Compound, Space group, Functional, V/N [Å^3/atom], measured
KCr(PO4)F, Pna21, r²SCAN+U, 13.3, volume = 13.37 Å³/atom (diffraction)